Calculated properties

Compound	Symmetry	Theory	Result	experiment
FeNi2	Cm	r²SCAN	magnetization 1.52 T; Fermi-level spin polarization -66 %	FeNi2 (alloy, Fm-3m): saturation moment per atom 1.444 μB (2 K, SQUID)
Fe3SiTi2	P6_3/mmc	r²SCAN	magnetization 0.61 T; Fermi-level spin polarization 34 %	-
Na2Se8U3	C2/m	r2SCAN+rVV10	magnetization 0.058 T	-
AuBa3Ga	C2/m	r²SCAN	magnetization 0.011 T; Fermi-level spin polarization 7 %	-
Co2MnSi	P4/mmm	r²SCAN	magnetization 1.33 T; Fermi-level spin polarization 100 %	Co2MnSi (full Heusler, Fm-3m): saturation magnetisation 1.27 T
FeRh2B	Pnma	r²SCAN	magnetization 1.05 T; Fermi-level spin polarization -45 %	-
GeIrLa4	P2_1/m	r²SCAN	magnetization 0.047 T; Fermi-level spin polarization 8 %	-
InNi9Zr2	P4/mmm	r²SCAN	magnetization 0.028 T; Fermi-level spin polarization -63 %	-
Fe5Ge	Cmmm	r²SCAN	magnetization 2.10 T; Fermi-level spin polarization -42 %	-
CuCdCl4·4H2O	P-1	r2SCAN+U+rVV10	magnetization 0.053 T	-
I5PPu4	C2/m	r2SCAN+rVV10	magnetization 0.80 T	-
Na2SrGdF8	I-4m2	r²SCAN	magnetization 0.41 T; Fermi-level spin polarization 99 %	-
GeLiNiO4	Imma	r2SCAN+U	magnetization 0.17 T	-
Ni12Y	I4/mmm	r²SCAN	magnetization 0.54 T; Fermi-level spin polarization -77 %	-
CrS4V	C2	r2SCAN+rVV10	magnetization 0.31 T	-
MgRh2Pt8	C2/m	r²SCAN	magnetization 0.11 T; Fermi-level spin polarization 11 %	-
TlYCrBr6	C2	r2SCAN+U+rVV10	magnetization 0.15 T	-
Cu3F12K2Mg	R-3m	r²SCAN	magnetization 0.069 T; Fermi-level spin polarization 49 %	-
CFe6Ga2	P4/mmm	r²SCAN	magnetization 0.61 T; Fermi-level spin polarization -8 %	-
YScNiRu	F-43m	r²SCAN	magnetization 0.049 T; Fermi-level spin polarization -5 %	-
Sc5Mg2Fe2	Cmce	r²SCAN	magnetization 0.091 T; Fermi-level spin polarization -2 %	-
Ce2H2ICl3	P3m1	r2SCAN+rVV10	magnetization 0.12 T	-
Li8MnO6	R-3	r2SCAN+U	magnetization 0.29 T	-
GaMo4Se8	F-43m	r²SCAN	magnetization 0.043 T	-